| compound | space group | case | theory | remark | result | experimental value |
|---|---|---|---|---|---|---|
| SrMg₂Ir₄Si₄ | I4̄2m | - | vdW-DF-cx | doubtful: it includes the strain energy of another functional's geometry | heat of formation -0.71 eV atom⁻¹ | - |
| RhPTe | Pbca | - | DFT (r2SCAN) | - | largest phonon frequency in the Brillouin zone 405 cm^-1; highest Γ-point LO phonon wavenumber 405 cm^-1; phonon band center 223 cm^-1; Debye temperature θ_D from the average phonon frequency 427 K; maximum phonon gap 89 cm^-1; ZPVE 41.4 meV atom⁻¹ | - |
| RbPtPaTe₃ | Cmcm | - | r2SCAN+rVV10 | - | magnetic moment per atom 0.00 μ_B/atom | - |
| LaPtSb | P6₃/mmc | - | r2SCAN+rVV10 | - | electronic density of states N(E_F) with SO coupling 0.23 per eV per atom | - |
| MoSeTe | - | 2D sheet | DFT (PBEsol) | - | harmonic mean of the directional hole effective masses 0.849 m_e; average in-plane Young's modulus of the sheet 100.9 N/m | - |
| Fe₃(PO₄)(OH)₆·3H₂O | C2/m | - | r2SCAN+U+rVV10 | the magnetic order is undecided | net magnetization 0.00 T; lowest energy among non-FM spin configurations, referenced to FM -87 meV per magnetic atom | - |
| C₆H₉FO₄ | P2₁2₁2₁ | - | rVV10 | - | mean atomic volume 8.6 Å³/atom | volume = 8.98 Å³/atom (150 K, diffraction) |
| Y₃Ag₃TiS₈ | R3̄m | - | HSE06+SOC | - | intrinsic a-axis conductivity per unit relaxation time (σ_a/τ) at T = 900 K 0.00070 ×10¹⁸ per Ω m s; intrinsic σ/τ along c at 900 K 0.00073 ×10¹⁸ per Ω m s | - |
| Hf₂Ir₃Si | R3̄m | - | DFT (r2SCAN) | - | width of the hyperbolic region 0.00 eV; mean imaginary dielectric constant ε₂ due to interband transitions at wavelengths of 800 to 2500 nm 38 | - |
| CdHfN₂ | R3̄m | - | hybrid DFT (HSE06) | doubtful | heat of formation -0.81 eV atom⁻¹ | - |
| Au₂InBi | R3̄m | - | DFT (r2SCAN) | - | spectral position of the reflectivity minimum 500 nm; reflectivity at the bottom of the spectral dip 75 % | - |
| Ca₂Ge₇O₁₆ | P4̄b2 | missing oxygen atom, 8i site at (0.0, 0.38, 0.25), under the growth conditions most favorable for the defect | r2SCAN with HSE06 band edges | further charges may be stable | midgap formation energy 0.69 eV | - |
| Cd₃Zn₂Se₂Te₃ | Imm2 | biaxial ε_∥ = -1%, (010) plane | hybrid DFT (HSE06) | - | cell parameter a 4.338 Å; unit cell dimension b 4.438 Å; c lattice constant 30.88 Å; ρ_calc 5.634 g/cm³; mean nearest-neighbour distance 2.659 Å; shortest Te nearest-neighbour distance 2.657 Å | - |
| NiWO4 | P2/c | +1% biaxial strain in the (010) plane | LAK | - | largest atomic spin magnetic moment 1.698 μ_B | unstrained NiWO4 (P2/c): ordered moment = 2.25 μB (single crystal, for Ni, single-crystal neutron diffraction) |
| tetragonal SrZrO3 | I4/mcm | - | HSE06+BSE | - | binding energy of the first direct exciton 0.557 eV; refractive index at 589 nm including excitonic effects 2.167 | - |
| WTeO₆ | R3̄ | for T = 600 K | DFT (r2SCAN) | - | median mean free path of heat-carrying phonons 19 nm; thermal-conductivity-weighted median phonon group velocity 4.6 km/s; median lifetime of heat-carrying phonons 4.2 ps | - |
| BaSr₂Ca₃ | P4/mmm | - | DFT (r2SCAN) | - | E_coh 1.94 eV atom⁻¹; ρ_calc 2.34 g/cm³ | - |
| Be3N2 | P63/mmc | - | DFT (PBEsol) | - | mean atomic volume 6.8 Å³/atom | Be3N2 (Ia-3): volume = 6.75 Å³/atom (diffraction) |
| Hg₂BrF₃ | C2/m | - | r2SCAN+rVV10 | - | conduction-band effective mass at 10° from the a axis 0.23 m_e; electron mass 10° off the ab-plane normal 0.35 m_e; m_e*[010] 0.44 m_e | - |
| FeSnF₆·6H₂O | R3̄ | - | r2SCAN+U+rVV10 | - | net magnetization 0.18 T | - |
| ThS | Fm-3m | - | DFT (r2SCAN) | - | Th-6d N(E_F) per eV per Th atom 0.67; Th-5f N(E_F) per eV per Th atom 0.45; S-3p N(E_F) per eV per S atom 0.036 | - |
| VHBr4 | C2/c | - | r2SCAN+SOC | - | m_orb(V) for M ∥ b -0.024 μ_B; V orbital moment for magnetization along [2 0 1̄] -0.023 μ_B | - |
| CsCoPdF₆ | Imma | - | r2SCAN+U shifted to the HSE06 gap | - | refractive index at 589 nm for light polarized along a 2.05; refractive index along the b axis at 589 nm 2.72; n (E ∥ c, λ = 589 nm) 2.31 | - |
| ZrSnSe4 | Imm2 | - | r2SCAN+rVV10 | - | EFG tensor eigenvalue V_zz for Zr 2.27 ×10²¹ V/m²; electric field gradient asymmetry η at the zirconium nucleus 0.38; modulus of the zirconium nuclear quadrupole coupling e²Qq/h 9.67 MHz; position of the highest-frequency peak in the zirconium NQR spectrum 2.82 MHz; EFG tensor eigenvalue V_zz for Sn -14.7 ×10²¹ V/m²; electric field gradient asymmetry η at the tin nucleus 0.45 | - |
| Ir₂Cu₂Zn₃ | P1̄ | - | DFT (r2SCAN) | - | width of the hyperbolic region 0.00 eV; mean imaginary dielectric constant ε₂ due to interband transitions at wavelengths of 800 to 2500 nm 43 | - |
| BaSrCoNiO6 | F-43m | - | PET-OMat-S (machine-learned potential) | without LO-TO splitting | ω_max(Γ) 547 cm^-1 | - |
| VMo7 | R-3m | - | DFT (r2SCAN) | - | CIE 1976 lightness 81; colour parameter a* 1; colour coordinate b* 1; CIE 1976 a,b chroma 1 | - |
| Ba₂MgBiSb | Cmc2₁ | - | r2SCAN+rVV10 | - | m_e* (DOS) 0.46 m_e; effective density of states for electrons at T = 300 K 7.9e+18 cm^-3; CB1–CB2 separation 0.69 eV; hole mass 0.64 m_e; density-of-states mass m_d* for holes 0.69 m_e; valence band effective density of states N_v at 300 K 1.4e+19 cm^-3 | - |
| CaAl₂Se₂S₂ | Cccm | for T = 300 K | DFT (r2SCAN) | - | a-axis lattice thermal conductivity of a single 100 nm grain 2.6 W/(m·K); phonon thermal conductivity in the b direction inside one 100 nm grain 1.1 W/(m·K); lattice thermal conductivity κ_L of an individual 100 nm crystallite along the c axis 0.90 W/(m·K) | - |
| Y₄Ir₂Ga | R3̄m | - | DFT (r2SCAN) | - | worst-axis ρ_0λ 18.8 ×10⁻¹⁶ Ω m² | - |
| ZrCoZn | Cmcm | +1.6% uniaxial strain along [001] | hybrid DFT (HSE06) | - | mean atomic volume 15.3 Å³/atom | - |
| ScFeCo₂ | R3̄m | - | DFT (r2SCAN) | - | largest site-resolved magnetic moment 2.80 μ_B; net magnetization 1.04 T; Fermi-level spin polarization magnitude 55 %; lowest energy among non-FM spin configurations, referenced to FM 143 meV per magnetic atom | - |